Calculated properties

r2SCAN+rVV10 gives Ba2MnS3 (space group Cmcm) an average volume per atom of 29.2 Å³ per atom. Experiment gives Ba2MnS3 (Pnma) a volume of 26.93 Å³/atom (diffraction).
revTPSS predicts that monoclinic Ag2In2GeSe6 (space group Cc) has an average volume per atom of 26.2 Å³ per atom. Experiment gives Ag2In2GeSe6 (Cc) a volume of 25.76 Å³/atom (diffraction).
r2SCAN+rVV10 gives trigonal Pa(HPO3)2 (space group P-3m1) an average volume per atom of 13.7 Å³ per atom.
DFT-PBEsol gives chalcopyrite ZGP an average volume per atom of 19.7 Å³ per atom. Experimentally, it has a volume of 20.05 Å³/atom (diffraction).
DFT (LDA) predicts that hexagonal ordered Hg0.5Zn0.5S0.5Se0.5 (space group P63mc) has an average volume per atom of 23.5 Å³ per atom.
hybrid DFT (HSE06) gives monoclinic SrBiO2Br (space group P21/m) an average volume per atom of 23.3 Å³ per atom. Experiment gives SrBiO2Br (Cmcm) a volume of 20.88 Å³/atom (diffraction).
DFT-PBEsol gives Fe2Pd8Ir (space group C2/m) an average volume per atom of 14.1 Å³ per atom.
DFT (r2SCAN) predicts that tetragonal Y2TaPt3Si4 (space group P-4m2) has an average volume per atom of 17.6 Å³ per atom.
HSE06+D3(BJ) predicts that HfTiTe4 (space group P2/m) (at 1.5 GPa) has an average volume per atom of 25.4 Å³ per atom.
PET-OMat-S (machine-learned potential) gives orthorhombic ordered In0.5Ga0.5S (space group Pmn21) (uniaxially strained by -1.6% along [010]) (remark: doubtful: it relaxed to a cell whose proportions differ from the given one's by over 8%) an average volume per atom of 25.6 Å³ per atom.
DFT (r2SCAN) gives orthorhombic Ca3ZnSi2 (space group Pnma) an average volume per atom of 24.9 Å³ per atom.
DFT (r2SCAN) predicts that TiV4 (space group P42/mnm) has an average volume per atom of 14.3 Å³ per atom.
PET-OMATPES (a learned potential that was trained on r2SCAN), at its own relaxed structure and not DFT's gives hexagonal Zr5Pb3 (space group P63/mcm) an average volume per atom of 23.7 Å³ per atom. Experiment gives it a volume of 23.04 Å³/atom (diffraction).
r2SCAN+U predicts that orthorhombic Sr4CoHfO8 (space group Cmmm) has an average volume per atom of 13.7 Å³ per atom.
DFT (r2SCAN) predicts that InScMo2O8 (space group P-3m1) has an average volume per atom of 17.8 Å³ per atom.
DFT-PBEsol gives tetragonal SrAg2GaSn (space group I4mm) an average volume per atom of 23.0 Å³ per atom.
DFT (r2SCAN) predicts that tetragonal Ba2Rh3AuSn4 (space group P-4m2) has an average volume per atom of 24.1 Å³ per atom.
DFT (r2SCAN) predicts that orthorhombic Rb2CeNi3S6 (space group Fmmm) has an average volume per atom of 23.8 Å³ per atom.
DFT (r2SCAN) predicts that tetragonal YHfRh2 (space group P4/mmm) has an average volume per atom of 18.6 Å³ per atom.
DFT (r2SCAN) gives tetragonal Rb4TlF5 (space group I4) an average volume per atom of 22.2 Å³ per atom.
hybrid DFT (HSE06) gives triclinic Ti2TaMoC3 (space group P-1) (+0.5% isotropic strain within the (010) plane) an average volume per atom of 11.7 Å³ per atom.
DFT (r2SCAN) gives CuCdAlS3 (space group Cm) (-1% biaxial strain in the (001) plane) an average volume per atom of 20.3 Å³ per atom.
PET-OMat-S (machine-learned potential) gives monoclinic ordered NaAgBr1.5I0.5 (space group C2) an average volume per atom of 35.3 Å³ per atom.
DFT (r2SCAN) gives rhombohedral Sc2GeS (space group R-3m) an average volume per atom of 19.5 Å³ per atom.
DFT (r2SCAN) predicts that orthorhombic LiSrCu (space group Pnma) has an average volume per atom of 25.0 Å³ per atom.
GFN1-xTB (tight binding) gives 3R-niobium disulphide (remark: doubtful: it relaxed to a cell whose proportions differ from the given one's by over 8%) an average volume per atom of 15.9 Å³ per atom.
DFT (r2SCAN) predicts that monoclinic Na3GaS3 (space group P21/c) has an average volume per atom of 22.2 Å³ per atom.
optB86b-vdW predicts that RePt2 (space group P-3m1) has an average volume per atom of 15.1 Å³ per atom.
DFT (r2SCAN) predicts that Ba2Al2Ge3 (space group C2/m) has an average volume per atom of 27.7 Å³ per atom.
r2SCAN+rVV10 gives rhombohedral La2AuTe (space group R-3m) an average volume per atom of 32.1 Å³ per atom.
DFT (r2SCAN) predicts that tetragonal CaMgPb2P4 (space group I-4) has an average volume per atom of 28.7 Å³ per atom.
hybrid DFT (HSE06) predicts that orthorhombic ordered Zn0.75Hg0.25S0.75Te0.125Se0.125 (space group Imm2) (+0.8% isotropic strain within the (001) plane) has an average volume per atom of 23.0 Å³ per atom.